{"formula": "EuCuAs (P63/mmc, 6 atoms per cell)", "source": "measured", "volume of the conventional unit cell [Å³]": 129.7}
{"formula": "NbIr (P4/mmm, Z = 1, diffraction)", "source": "measured", "volume of the conventional unit cell [Å³]": 31.33}
{"formula": "V3B4 (Immm, 14 atoms per cell, 295 K, diffraction)", "source": "measured", "volume of the conventional unit cell [Å³]": 120.7}
{"formula": "HgAs2H2F14 (P-1, Z = 1, 150 K, diffraction)", "source": "measured", "volume of the conventional unit cell [Å³]": 253.3}
{"formula": "LuSiAu (P-6m2, 6 atoms per cell, diffraction)", "source": "measured", "volume of the conventional unit cell [Å³]": 112.8}
{"formula": "Mn2O3 (R-3, hexagonal axes, Z = 48, diffraction)", "source": "measured", "volume of the conventional unit cell [Å³]": 2370}
{"formula": "NdBrO (P4/nmm, Z = 2, diffraction)", "source": "measured", "volume of the conventional unit cell [Å³]": 122.9}
{"formula": "PdO (P42/mmc, 4 atoms per cell)", "source": "measured", "volume of the conventional unit cell [Å³]": 49.52}